Simulation summary

- BaAl₄Sb₂O₁₂(110) slab [I4/m], a half layer of Ba termination above 3 O, from the bulk band edges: hybrid DFT (HSE06) E_vac − E_CBM 1.3 eV
- Cs4NpF10 [I4/m]: r2SCAN+U magnetic moment per atom 0.1 μB/atom
- Na3UI2Cl6 [C2/m]: r2SCAN+U modulus of the U atomic spin moment with SO coupling 1.07 μ_B, total spin magnetic moment with spin-orbit coupling 0.93 μB per formula unit
- BaPb2Sn3Te6 [C2/m]: r2SCAN+rVV10 principal component of the electric field gradient at the barium site -2.16 ×10²¹ V/m², Ba-site field-gradient asymmetry parameter 0.69, modulus of the barium nuclear quadrupole coupling e²Qq/h 12.3 MHz, max. NQR freq. (Ba) 6.64 MHz, principal component of the electric field gradient at the lead site -3.65 ×10²¹ V/m², Pb-site field-gradient asymmetry parameter 0.02
- AgAuZn₄ [C2/m]: DFT (r2SCAN) unscreened Drude plasma frequency ħω_p 8.10 eV, smallest principal value of unscreened ħω_p 6.87 eV, lowest-energy plasmon 10.11 eV, −Re(ε)/Im(ε) at a wavelength of 633 nm 0.86, solar absorptance αs (opaque) 23 %, visible light transmittance of a 10 nm film 21 %
- stannite Cu₂ZnGeSe₄ [I4̄2m]: hybrid DFT (HSE06) calculated band gap Eg 0.9 eV; vs experimental value: Cu2ZnGeSe4 (phase not stated): band gap 1.6 eV (direct)
- CuZn₁₄Ga₃Al₆TaV₇N₃₂ [P1]: DFT (r2SCAN) energy relative to the most stable decomposition products 24 meV/atom
- Ca₈PtZn₂ [C2/m]: DFT (r2SCAN) Ca 3d contribution to N(EF) in states per eV per Ca atom 0.93, Pt 5d contribution to N(EF) in states per eV per Pt atom 0.083, Zn 3d contribution to N(EF) in states per eV per Zn atom 0.005
- Zr₃Pd₃Bi₄ [I4̄3d]: DFT (r2SCAN) energy above the convex hull 85 meV/atom, atomisation energy per atom 4.34 eV per atom, density ρ 10.66 g/cc, E_form (SOC) -0.436 eV per atom
- V₃S₄ [P6₃/m]: DFT (r2SCAN) volume per atom 18 Å³ per atom; vs experimental value: volume 16.99 Å³/atom (295 K, diffraction)
- Co3NiAlGe3 [R3]: DFT (r2SCAN) real part of the dielectric constant at a wavelength of 633 nm 8.6, imaginary part of the relative permittivity at 633 nm 25
- LaRhO₃ [Pnma]: r2SCAN+rVV10 volume per atom 12 Å³ per atom; vs experimental value: volume 12.43 Å³/atom (294 K, diffraction)
- Rb2OsBr4F2 [C2/m]: r2SCAN+rVV10 mean net atomic charge of Rb from Bader analysis 0.86 e, mean net atomic charge of Os from Bader analysis 1.59 e, mean net atomic charge of Br from Bader analysis -0.50 e, mean net atomic charge of F from Bader analysis -0.66 e
- Sn₃As₄ [P4̄3m], temperature: 900, bands: hse06, carriers: holes, doping: 19: phonons at Γ and the response to a field (r2SCAN+rVV10) εs (AMSET input) 17.2, ħω_po 25 meV
- Zn2GeTe4 [I-42m]: r2SCAN+rVV10 max. phonon frequency 238 cm^-1, highest longitudinal-optic mode frequency at the Brillouin zone centre 233 cm^-1, average phonon frequency 127 cm^-1, equivalent Debye temperature for the first phonon frequency moment 243 K, largest gap in the vibrational density of states (VDOS) 23 cm^-1, zero-point vibrational energy 23.6 meV/atom
- cubic ZnS, (Hᵢ–Hᵢ) defect complex: hybrid DFT (HSE06) trap level Et − Ev (0/+2) 0.68 eV, trap depth Ec − Et (0/+2) 2.69 eV
- CeTeCl [P4/nmm], at 600 K: r2SCAN+rVV10 median phonon MFP for thermal transport 5.4 nm, median group velocity vg of the heat carriers 2.2 km s⁻¹, median phonon scattering time for heat-carrying modes 2.9 ps
- HfSc3Co2 [Fmm2]: DFT (LDA) electronic density of states near the Fermi level (within about 0.2 eV) 1.270 states/eV per atom
- Zn₄MnTe₄Se [I4̄]: r2SCAN+rVV10 max. phonon frequency 220 cm^-1, highest longitudinal-optic mode frequency at the Brillouin zone centre 220 cm^-1, average phonon frequency 133 cm^-1, equivalent Debye temperature for the first phonon frequency moment 255 K, largest gap in the vibrational density of states (VDOS) 13 cm^-1, zero-point vibrational energy 24.7 meV/atom
- ScFeRh₂ [Fm3̄m]: r2SCAN with spin–orbit coupling spin magnetization μ₀M 0.88 T
- CSe₂ [Pbcn]: PET-OMAD-S+D3(BJ) (machine-learned potential) volume per atom 25 Å³ per atom
- FeIr2Pt [I-4m2]: hybrid DFT (HSE06) calculated band gap Eg 0.0 eV
- CdSc₂S₄ [P4̄2m]: HSE03 effective mass of electrons 0.39 m_e
- NaTl2UCl6 [C2/m]: r2SCAN+U Cl 3p PDOS per atom integrated over occupied states 5.5, occupied Cl 3p band center relative to the valence band maximum -4.13 eV